DFT results

compound & symmetry & system & functional & result & experiment \\
\hline
beta-AgAlO2 & - & - & r2SCAN & volume 13 Å³ per atom & volume 12.73 Å³/atom (diffraction) \\
Ag2BiSbSe4 & I-4m2 & - & r2SCAN & permittivity at 633 nm (ε1) 8.7; permittivity at 633 nm (ε2) 20 & - \\
LaRhSn3 & I4mm & - & PBEsol & resistivity times mean free path, ρλ (in the basal plane) 25.09 10⁻¹⁶ Ω m²; resistivity times mean free path, ρλ (along c) 21.41 10⁻¹⁶ Ω m²; Poisson's ratio (Hill average) 0.348; longitudinal speed of sound in a polycrystal 3.907 km/s; transverse speed of sound in a polycrystal 1.886 km/s; elastic Debye temperature 217.5 K & - \\
C17H9ClN2O2 & P-1 & - & r2SCAN+rVV10 shifted to the HSE06 gap & refractive index at long wavelengths 1.90; electronic permittivity 3.59; refractive index at 589 nm 1.98; birefringence at long wavelengths 0.346; birefringence at 589 nm 0.405; Abbe number 14 & - \\
La5AgS8 & I-4 & electrons & HSE06 + spin-orbit coupling & Seebeck coefficient at 600 K (doping 1e+18 per cm³) -554 μV/K; Seebeck coefficient at 600 K (doping 1e+19 per cm³) -357 μV/K; Seebeck coefficient at 600 K (doping 1e+20 per cm³) -174 μV/K; Seebeck coefficient at 600 K (doping 1e+21 per cm³) -75 μV/K & - \\
Ag3Sc(PO4)2 & C2/m & electrons & HSE06 + spin-orbit coupling & highest power factor over relaxation time (300 K) 3.3 ×10¹⁰ W/(m K² s); highest power factor over relaxation time (600 K) 8.9 ×10¹⁰ W/(m K² s); highest power factor over relaxation time (900 K) 15 ×10¹⁰ W/(m K² s) & - \\
AgAuInGaTe3Se & P1 & - & r2SCAN & magnetic moment 0.0 μB per atom & - \\
K3B6O10Br & R3m & Se replacing Br (Se_{Br}) & r2SCAN with HSE06 band edges & emission width at 300 K (hole capture at charge -1) 0.53 eV & - \\
PrAl3(BO3)4 & C2/c & - & r2SCAN & bulk over shear modulus 2.26; longitudinal sound speed 8.73 km/s; transverse sound speed 4.61 km/s; mean sound speed 5.15 km/s; Debye temperature 730 K; minimum lattice thermal conductivity 2.3 W/(m K) & - \\
C9H10O4 & P1 & - & r2SCAN+rVV10 & volume 9 Å³ per atom & volume 9.19 Å³/atom (293 K, diffraction) \\
ordered InSe0.5S0.5 & P-6m2 & - & GW (G₀W₀@PBEsol) & calculated smallest direct gap 1.147 eV & - \\
C22H14N2O2S & C2/c & -0.8% biaxial strain in the (100) plane & r2SCAN+D4 & energy relative to the unstrained cell 0.073 meV/atom; mean in-plane stress, positive in tension -0.157 GPa & - \\
CdFe(SO4)2 & C2/m & - & r2SCAN+U & field gradient Vzz (Cd) 4.87 ×10²¹ V/m²; field gradient's asymmetry (Cd) 0.94; field gradient Vzz (Fe) 17.3 ×10²¹ V/m²; field gradient's asymmetry (Fe) 0.40; field gradient Vzz (S) -0.72 ×10²¹ V/m²; field gradient's asymmetry (S) 0.97 & - \\
WRuCo2 & P4/mmm & - & LDA (VWN) & density of states within about 0.2 eV of the Fermi level 0.850 states/eV per atom; mean Fermi velocity 3.117 10⁵ m/s & - \\
Au4ZnAl & C2/c & - & r2SCAN & field gradient Vzz (Zn) 3.35 ×10²¹ V/m²; field gradient's asymmetry (Zn) 0.45; quadrupole coupling size (Zn) 9.89 MHz; highest NQR line (Zn) 2.86 MHz; field gradient Vzz (Al) 0.86 ×10²¹ V/m²; field gradient's asymmetry (Al) 0.31 & - \\
PtTeS on ZrS2 & - & - & r2SCAN+rVV10 & binding energy 14.35 meV/Å²; spacing 3.264 Å; interface dipole 0.035 eV & - \\